DFT results

trigonal BiInTeO₆ (#163) by r²SCAN => 1D u_rms(Bi) at 298 K 0.080 Å, 1D u_rms(In) at 298 K 0.077 Å, 1D u_rms(Te) at 298 K 0.061 Å, 1D u_rms(O) at 298 K 0.089 Å
CdI2-type TiTe₂ by r2SCAN+rVV10 => bulk modulus B 31 GPa; vs measured: bulk modulus 28.6 GPa (1T, CdI2-type trigonal, powder, high-pressure synchrotron XRD)
PuWB4 (Pbam) by r²SCAN => maximum spin moment within an atomic sphere 4.35 μ_B, energy of the lowest competing magnetic order relative to the lowest altermagnetic order -47 meV per magnetic atom
RbYbCl3 (P63/mmc) by r2SCAN with spin–orbit coupling => energy separation of the spin-split valence bands 0.00 meV, spin-splitting parameter α of the valence band 0.00 eV Å, SOC-induced conduction-band spin splitting 0.00 meV, conduction-band spin-splitting constant α 0.00 eV Å
Ag3Sb2F18 (P21/c) by r2SCAN+rVV10 => CBM effective mass 16.00 m_0
Ta4Nb5Rh (P4/mmm) by r²SCAN => electronic density of states N(EF) with SO coupling 1.11 per eV per atom, cohesive energy per atom with spin-orbit coupling (SOC) 6.81 eV/atom
chopinite Mg3(PO4)2 (P21/c) by r²SCAN => E_f -2.85 eV/atom; vs measured: formation enthalpy -3780 kJ/mol, or -3.014 eV/atom (powder, 298 K, tabulated thermochemical value)
orthorhombic Rb₂Se₃ (rubidium selenide) (#36) by r2SCAN with spin–orbit coupling (remark: The undoped crystal's own electrons and holes change the coefficient by 10 μV/K or more up to 10¹⁹ per cm³ at 900 K, and the second set's often at heavier doping and lower temperature too. Those values, of which some even have their sign reversed, hang on the gap, and on giving electrons and holes the same relaxation time. r2SCAN usually makes a gap too narrow. HSE06 gives these bands a gap of 1.55 eV) => 600 K conductivity-to-relaxation-time ratio (undoped) 0.0010 ×10¹⁸ per Ω m s, 900 K conductivity-to-relaxation-time ratio (undoped) 0.041 ×10¹⁸ per Ω m s
rhombohedral ZnMnSn₂O₆ (zinc manganese tin oxide) (#146) by r2SCAN+U => maximum spin moment within an atomic sphere 4.20 μ_B
orthorhombic CaCoSnO₄ (calcium cobalt tin oxide) (#74) by HSE => calculated Eg^dir 3.20 eV, calculated SOC-corrected band gap 3.15 eV
MgCd3O4 (P-43m), interstitial Mg by HSE (remark: further charges may be stable) => (2+/+) charge transition level above the VBM 1.71 eV, (2+/+) charge transition level below the CBM 0.12 eV, (+/0) charge transition level above the VBM 1.80 eV, donor ionization energy (+/0) 0.03 eV
tetragonal AgZn₂GaSe₄ (silver zinc gallium selenide) (#121) by r²SCAN => root-mean-square displacement of selenium along the c axis at 298 K 0.107 Å, rms displacement of Se perpendicular to c at 298 K 0.104 Å
orthorhombic intermetallic Ti₆WIr₅ (#65) by r²SCAN => cell volume per atom 14.9 A^3/atom
Mg2Pd5Sn (Pbam) by r²SCAN => reflectance at 450 nm 58 %, reflectance at 550 nm 63 %, reflectance at 633 nm 67 %, reflectance at 650 nm 68 %
rhombohedral BiSb₃Te₆ (#166) by r2SCAN+rVV10 shifted to the HSE06 gap => calculated E_onset − Eg 0.20 eV, direct absorption onset at α = 10 μm⁻¹ 1.01 eV, α_dir(589 nm) 110 per μm, photovoltaic efficiency limit of a 0.5 μm film from direct optical transitions 14.3 %
tetragonal NaPuMoO₄(SeO₄) (#82) by r2SCAN shifted to the HSE06 gap => ordinary refractive index at 589 nm 2.00, refractive index along the c axis at 589 nm 2.04